Calculated properties

Crystal  Space group  Case  Method  Volume [Å³/atom]  experiment
Lu2Hf2Ti2Ga3N3  #36  -  r2SCAN  15.1  -
C2N2Se  #64  -  MACE-MPA-0+D3(BJ) (machine-learned potential)  21.9  C2N2Se (Pbca): volume 20.38 Å³/atom (diffraction)
Mg2GeO4  #91  no spin  r2SCAN  10.3  Mg2GeO4 (Fd-3m): volume 10.01 Å³/atom (diffraction)
LaMgFe2Al7  Pbam  -  r2SCAN  17.2  -
TlHgIrF6  #163  -  r2SCAN  18.5  -
K2BaIrO5  #71  +0.5% biaxial strain in the (001) plane  PBEsol  15.7  -
CsAgMnCl6  #149  -  r²SCAN+U+rVV10  31.3  -
Rb2NiPbO4  #10  -  HSE06  15.0  -
In2SnGeO7  Cm  -  PBEsol  13.8  -
WPtAg  #129  -1.2% biaxial strain in the (001) plane  r2SCAN  15.8  -
CS2  Pnma  at 1.5 GPa  HSE06+D3  24.0  -
Hf2AlGe3  #38  -  r2SCAN  17.7  -